Simulation summary

r2SCAN+rVV10 run on Eu2Ba3O5Br (#47) (remark: the magnetic order is undecided) finished: maximum on-site magnetic moment = 6.24 μ_B, saturation magnetic polarisation J_s = 0.00 T, magnitude of the spin polarisation P at the Fermi energy = 0.0 %, FM stabilisation energy against the most favourable competing order = -2 meV per magnetic atom
r²SCAN run on Fe4Cs7As4I5 (#123) finished: maximum on-site magnetic moment = 3.00 μ_B, saturation magnetic polarisation J_s = 0.00 T, magnitude of the spin polarisation P at the Fermi energy = 0.0 %, FM stabilisation energy against the most favourable competing order = -308 meV per magnetic atom
GGA-PBE run on Co3PaB2 (#191) finished: maximum on-site magnetic moment = 0.25 μ_B, saturation magnetic polarisation J_s = 0.07 T, magnitude of the spin polarisation P at the Fermi energy = 15 %, FM stabilisation energy against the most favourable competing order = 5 meV per magnetic atom
r²SCAN run on PdRhEu2 (#38) finished: maximum on-site magnetic moment = 6.71 μ_B, saturation magnetic polarisation J_s = 0.00 T, magnitude of the spin polarisation P at the Fermi energy = 0.0 %, FM stabilisation energy against the most favourable competing order = -5 meV per magnetic atom
r2SCAN+U run on CrFe2ZnO6 (#146) finished: maximum on-site magnetic moment = 3.93 μ_B, saturation magnetic polarisation J_s = 0.94 T, FM stabilisation energy against the most favourable competing order = -62 meV per magnetic atom
r2SCAN+U run on CoGeF8 (#44) finished: maximum on-site magnetic moment = 2.27 μ_B, saturation magnetic polarisation J_s = 0.00 T, FM stabilisation energy against the most favourable competing order = -6 meV per magnetic atom
r2SCAN+U+rVV10 run on VLiO2F (#9) finished: maximum on-site magnetic moment = 0.77 μ_B, saturation magnetic polarisation J_s = 0.24 T, FM stabilisation energy against the most favourable competing order = 6 meV per magnetic atom
r²SCAN run on Os2Gd2I (#187) (remark: the magnetic order is undecided) finished: maximum on-site magnetic moment = 7.18 μ_B, saturation magnetic polarisation J_s = 1.30 T, magnitude of the spin polarisation P at the Fermi energy = 28 %, FM stabilisation energy against the most favourable competing order = 4 meV per magnetic atom
GGA-PBE run on NiAs-type CrTe finished: maximum on-site magnetic moment = 3.65 μ_B, saturation magnetic polarisation J_s = 0.97 T, magnitude of the spin polarisation P at the Fermi energy = 38 %, FM stabilisation energy against the most favourable competing order = 9 meV per magnetic atom [measured: ordered moment = 2.45 μB (NiAs type, for Cr), saturation magnetisation = 0.31 T (NiAs type, 293 K)]
GGA-PBE run on IrNiSr2O6 (#225) finished: maximum on-site magnetic moment = 1.69 μ_B, saturation magnetic polarisation J_s = 0.47 T, FM stabilisation energy against the most favourable competing order = 30 meV per magnetic atom
r²SCAN run on TiScO3 (#148) (remark: the magnetic order is undecided) finished: maximum on-site magnetic moment = 0.61 μ_B, saturation magnetic polarisation J_s = 0.21 T, FM stabilisation energy against the most favourable competing order = 1 meV per magnetic atom
r²SCAN run on Sn3MnS4 (#31) finished: maximum on-site magnetic moment = 4.01 μ_B, saturation magnetic polarisation J_s = 0.00 T, FM stabilisation energy against the most favourable competing order = -369 meV per magnetic atom
r²SCAN run on Au2Zr (#139) (remark: the magnetic order is undecided) finished: maximum on-site magnetic moment = 0.22 μ_B, saturation magnetic polarisation J_s = 0.00 T, magnitude of the spin polarisation P at the Fermi energy = 0.0 %, FM stabilisation energy against the most favourable competing order = -1.3 meV per magnetic atom
r2SCAN+U run on NaFeO3 (Pm-3m) finished: maximum on-site magnetic moment = 3.11 μ_B, saturation magnetic polarisation J_s = 0.98 T, magnitude of the spin polarisation P at the Fermi energy = 50 %, FM stabilisation energy against the most favourable competing order = 178 meV per magnetic atom
GGA-PBE run on Al4PtCo2 (#123) finished: maximum on-site magnetic moment = 0.51 μ_B, saturation magnetic polarisation J_s = 0.09 T, magnitude of the spin polarisation P at the Fermi energy = 16 %, FM stabilisation energy against the most favourable competing order = 1 meV per magnetic atom
r²SCAN run on Ir2UAs2 (#129) finished: maximum on-site magnetic moment = 2.47 μ_B, saturation magnetic polarisation J_s = 0.00 T, magnitude of the spin polarisation P at the Fermi energy = 0.0 %, FM stabilisation energy against the most favourable competing order = -54 meV per magnetic atom
r2SCANh run on CrMnO4 (#29) finished: maximum on-site magnetic moment = 2.58 μ_B, saturation magnetic polarisation J_s = 1.01 T [measured: Mn0.5Cr0.5O2 (alloy, orthorhombically distorted rutile, CaCl2 type, Pnnm): saturation moment per atom = 0.107 μB]
r²SCAN run on PtRuLa6 (#11) finished: maximum on-site magnetic moment = 0.09 μ_B, saturation magnetic polarisation J_s = 0.05 T, magnitude of the spin polarisation P at the Fermi energy = 2 %, FM stabilisation energy against the most favourable competing order = 6 meV per magnetic atom
GGA-PBE run on trirutile Cr2TeO6 finished: maximum on-site magnetic moment = 2.24 μ_B, saturation magnetic polarisation J_s = 0.00 T, FM stabilisation energy against the most favourable competing order = -74 meV per magnetic atom [measured: ordered moment = 2.45 μB (powder, for Cr, 4.2 K, neutron diffraction)]
r2SCAN+U run on K5Mo11O31 (Pm) (remark: the magnetic order is undecided) finished: maximum on-site magnetic moment = 0.86 μ_B, saturation magnetic polarisation J_s = 0.11 T, magnitude of the spin polarisation P at the Fermi energy = 26 %
r²SCAN run on RuOF3 (C2) finished: maximum on-site magnetic moment = 1.17 μ_B, saturation magnetic polarisation J_s = 0.00 T, FM stabilisation energy against the most favourable competing order = -242 meV per magnetic atom
GGA-PBE run on CsNi3Se2S2 (P-3m1) finished: maximum on-site magnetic moment = 0.16 μ_B, saturation magnetic polarisation J_s = 0.04 T, magnitude of the spin polarisation P at the Fermi energy = 57 %, FM stabilisation energy against the most favourable competing order = 0.0 meV per magnetic atom
r²SCAN run on Cr3AlMg2O8 (#166) finished: maximum on-site magnetic moment = 2.41 μ_B, saturation magnetic polarisation J_s = 0.00 T, FM stabilisation energy against the most favourable competing order = -30 meV per magnetic atom
GGA-PBE run on Pt2CeCa (#225) finished: maximum on-site magnetic moment = 0.64 μ_B, saturation magnetic polarisation J_s = 0.10 T, magnitude of the spin polarisation P at the Fermi energy = 70 %, FM stabilisation energy against the most favourable competing order = 8 meV per magnetic atom